brownmillerite In₂Sr₂O₅ (Ima2, orthorhombic)
functional: PET-MAD-S 1.6 (machine-learned potential)
average volume per atom: 15.6 Å^3/atom
lab value: volume 15.46 Å³/atom (diffraction)

NpTl₂KCl₈ (P2/m, monoclinic)
functional: r2SCAN+rVV10
Np 5f orbital occupancy per atom: 3.8
EF-referenced center of mass of the occupied Np 5f partial DOS: -1.09 eV
Cl 3p orbital occupancy per atom: 5.4
EF-referenced center of mass of the occupied Cl 3p partial DOS: -2.41 eV

PtPd₅Ni₆ (Immm, orthorhombic)
functional: r²SCAN
on-site magnetic moment m_Pt: 0.44 Bohr magnetons

a-Se-S-Ge (28 at.% S and 14 at.% Ge, balance Se)
functional: r2SCAN with HSE06's shift
remark: a learned potential made the glass
n at 1550 nm: 2.355

Au₂Ca₅O₈ (I4/mmm, tetragonal)
functional: GGA-PBEsol
minimum optical phonon frequency ω_min at the Γ point (imaginary modes negative): -79.29 cm-1

PtTi₃ (P6₃/mmc, hexagonal)
functional: GGA-PBEsol
enthalpy of formation: -0.50 eV atom⁻¹

Nb₆GeSb (Pm3̄, cubic), (1+1) SL
functional: PBEsol+SOC
density of states N(E) averaged over approximately EF ± 0.4 eV: 1.023 states/eV per atom

CoFe₃ (Cmme, orthorhombic)
functional: r²SCAN
saturation magnetization: 2.50 T
spin polarization P at the Fermi energy: -57 %
lab value: CoFe3 (phase not stated): saturation magnetisation 2.504 T (298 K)

In₂TlIO₈ (Cmmm, orthorhombic)
functional: r²SCAN
formation energy relative to the convex hull: 5 meV per atom
cohesive energy: 3.61 eV atom⁻¹
D_calc: 7.40 g/cm^3
DFT+SOC formation energy: -1.017 eV atom⁻¹

Cd2Al3InO8 (R-3m)
functional: r²SCAN
enthalpy of formation: -2.43 eV atom⁻¹

Mg₇Li₅ (C2/m, monoclinic)
functional: r²SCAN
free-carrier plasma energy without interband screening: 5.78 eV
minimum unscreened plasma energy over polarizations: 5.53 eV
ħω of the lowest plasmon: 10.17 eV
plasmonic quality factor −ε1/ε2 at 633 nm: 0.97
absorptance averaged over the solar spectrum in the opaque limit: 23 %
fraction of daylight transmitted by a 10-nm-thick film: 21 %

Al₃SbO₇ (P1̄, triclinic)
functional: r²SCAN
net spin moment: 0.00 μB per atom